DFT results

DFT-r2SCAN predicts that Ga$_5$Zr$_3$ [Cmcm, orthorhombic] has a length of lattice vector a of 8.864 Å, a unit cell dimension b of 7.099 Å and a length of lattice vector c of 9.019 Å. DFT-r2SCAN predicts that Cr$_3$Ti [Immm, orthorhombic] has a length of lattice vector a of 2.914 Å, a unit cell dimension b of 4.101 Å, a length of lattice vector c of 8.309 Å, a crystallographic density D$_x$ of 6.819 g cm⁻³ and a mean distance to the closest neighbouring atom of 2.472 Å. DFT-r2SCAN predicts that Co$_2$NiGe$_2$ [P4/mbm, tetragonal] has a length of lattice vector a of 6.660 Å, a length of lattice vector c of 2.689 Å, a crystallographic density D$_x$ of 8.959 g cm⁻³, a mean distance to the closest neighbouring atom of 2.366 Å, a shortest Co–X distance (X in the first shell) of 2.330 Å and a longest Co bond length in the first coordination shell of 2.903 Å. DFT-r2SCAN gives MgZnO2 [R3m] (-1.5% uniaxial strain along [11-20]) a length of lattice vector a of 3.235 Å, a length of lattice vector c of 15.76 Å, a crystallographic density D$_x$ of 4.293 g cm⁻³, a mean distance to the closest neighbouring atom of 1.963 Å, a shortest Zn–X distance (X in the first shell) of 1.972 Å and a longest Zn bond length in the first coordination shell of 1.983 Å. DFT-r2SCAN gives AgPd$_4$Ca$_2$Sb$_3$ [P$\bar{4}$m2, tetragonal] a length of lattice vector a of 4.496 Å, a length of lattice vector c of 10.81 Å, a crystallographic density D$_x$ of 7.438 g cm⁻³ and a mean distance to the closest neighbouring atom of 2.767 Å. DFT-r2SCAN predicts that Ru$_2$HfY [P4/mmm, tetragonal] has a length of lattice vector a of 3.288 Å, a length of lattice vector c of 6.702 Å, a crystallographic density D$_x$ of 10.76 g cm⁻³, a mean distance to the closest neighbouring atom of 2.828 Å and a mean interatomic distance between ruthenium and its 13 nearest neighbouring atoms of 3.013 Å. r2SCAN+D3(BJ) gives C$_{20}$H$_{20}$F$_6$O$_4$PS$_{12}$ [P$\bar{1}$, triclinic] (remark: doubtful: two programs disagree under rVV10) a length of lattice vector a of 5.680 Å. In experiments on it, a = 5.781, b = 9.22, c = 15.784 Å (single crystal, 293 K, single-crystal X-ray diffraction, on the paper's own axes). r2SCAN+D3(BJ) predicts that BiScSb$_2$Se$_2$Te$_4$ [Pm, monoclinic] has a length of lattice vector a of 7.323 Å, a unit cell dimension b of 4.153 Å, a length of lattice vector c of 10.47 Å, a crystallographic density D$_x$ of 6.267 g cm⁻³, a mean distance to the closest neighbouring atom of 2.856 Å and an interaxial angle β in the conventional cell of 103.9 degrees. DFT-r2SCAN predicts that Ba3Fe2O5Br2 [I213] (remark: not the ground state) has a length of lattice vector a of 10.12 Å. Experiment gives it a = 10.004 Å (diffraction). DFT-PBEsol gives FeCu$_7$ [I4/mmm, tetragonal] a length of lattice vector a of 5.055 Å, a length of lattice vector c of 7.187 Å, a crystallographic density D$_x$ of 9.053 g cm⁻³ and a mean distance to the closest neighbouring atom of 2.527 Å. DFT-PBEsol gives Nb$_2$CaO$_6$ [C2/m, monoclinic] (remark: doubtful) a length of lattice vector a of 9.964 Å. DFT-HSE06 predicts that MgCd4S4Te [R3m] (+2.4% uniaxial strain along [0001]) has a length of lattice vector a of 4.198 Å, a length of lattice vector c of 52.98 Å, a crystallographic density D$_x$ of 4.498 g cm⁻³, a mean distance to the closest neighbouring atom of 2.564 Å, a shortest Cd–X distance (X in the first shell) of 2.550 Å and a longest Cd bond length in the first coordination shell of 2.856 Å. DFT-PBEsol predicts that MoFe2Al [Fm-3m] (remark: not the ground state) has a length of lattice vector a of 5.781 Å. PBE+D3 predicts that half-Heusler SnIrMn has a length of lattice vector a of 6.086 Å. As measured, SnIrMn (F-43m) has a = 6.182 Å (diffraction). DFT-r2SCAN gives CuNaSe [Cmcm, orthorhombic] (external pressure of 4 GPa) a length of lattice vector a of 5.668 Å, a unit cell dimension b of 7.235 Å, a length of lattice vector c of 5.631 Å, a crystallographic density D$_x$ of 4.761 g cm⁻³, a mean distance to the closest neighbouring atom of 2.467 Å and a shortest Se–X distance (X in the first shell) of 2.262 Å. revPBE+D3 gives InYO$_3$ [P6$_3$cm, hexagonal] a length of lattice vector a of 6.306 Å and a length of lattice vector c of 12.324 Å. As measured, it has a = 6.273, c = 12.256 Å (powder X-ray diffraction).